Calculated properties

tetragonal MnSiAl2 in I4/mmm, No. 139 was studied in HSE12s (remark: doubtful), where its volume equals 15.5 Å³/atom.
Within DFT-r2SCAN, AcMnN2 in Pmmn is found to have a volume of 14.6 Å³/atom.
YbPt2B in P6222 was studied in DFT-r2SCAN, where its volume equals 16.1 Å³/atom.
monoclinic Cr4Mo3 in C2/m, No. 12 (biaxial ε∥ = +1.5%, (001) plane) was studied in DFT-r2SCAN, where its volume equals 13.5 Å³/atom.
Within DFT-r2SCAN, trigonal Sr2NiCu3Si2 in P3m1, No. 156 is found to have a volume of 19.2 Å³/atom.
orthorhombic Ag3Bi in Pmmn, No. 59 was studied in DFT-r2SCAN, where its volume equals 20.6 Å³/atom.
Within DFT-r2SCAN, DyMnNi4 in F-43m is found to have a volume of 13.5 Å³/atom.
Cd5HgS3TeSe2 in Cm (-2.4% biaxial strain in the (001) plane) was studied in DFT-r2SCAN, where its volume equals 27.7 Å³/atom.
monoclinic MgCr2S4 in C2/m, No. 12 was studied in r²SCAN+rVV10, where its volume equals 17.9 Å³/atom.
trigonal Ga4Al4TeSe7 in P3m1, No. 156 (uniaxially strained by +2% along [11-20]) was studied in HSE06+D3(BJ), where its volume equals 24.6 Å³/atom.
Within r²SCAN+rVV10, trigonal Ba6N3Br2Cl in P-3m1, No. 164 is found to have a volume of 28.3 Å³/atom.
monoclinic Sr2Cu2ZrSe5 in C2/m, No. 12 (uniaxially strained by -1.5% along [010]) was studied in SevenNet-l3i5 (machine-learned potential), where its volume equals 23.8 Å³/atom.
tetragonal V3Zn2 in I4/mmm, No. 139 (uniaxially strained by +0.5% along [110]) was studied in DFT-PBEsol, where its volume equals 13.0 Å³/atom.
Ni5Al6 in Immm was studied in DFT-r2SCAN, where its volume equals 12.5 Å³/atom.
Within r²SCAN+U, Ca8La8Fe8Sn7SbO48 in P1 is found to have a volume of 12.5 Å³/atom.
Co2PdPt5 in I4/mmm (+2.4% uniaxial strain along [001]) was studied in DFT-PBEsol, where its volume equals 14.1 Å³/atom.
LaMgPd2Hg in F222 was studied in DFT-r2SCAN, where its volume equals 21.6 Å³/atom.
rhombohedral MgCd4Se2Te3 in R3m, No. 160 (external pressure of 6 GPa) was studied in PET-OMat-S (machine-learned potential), where its volume equals 29.5 Å³/atom.
Within PET-OMat-S (machine-learned potential), Hf3Pt in Pm-3n is found to have a volume of 19.7 Å³/atom.
Within DFT-r2SCAN, tetragonal Ti4Ga5Sn in P4/m, No. 83 is found to have a volume of 16.2 Å³/atom.
Within DFT-HSE06, hexagonal FeS in P63/mmc, No. 194 is found to have a volume of 13.1 Å³/atom. When FeS (P-62c) is measured, the volume is 15.10 Å³/atom (diffraction).
monoclinic Bi4Se4I3Br in Cm, No. 8 was studied in HSE06+D3(BJ), where its volume equals 32.6 Å³/atom.
tetragonal TiW8 in I4/mmm, No. 139 was studied in DFT-r2SCAN, where its volume equals 15.8 Å³/atom.
Within r²SCAN+SOC, La3AuGa2 in P4/mmm is found to have a volume of 26.8 Å³/atom.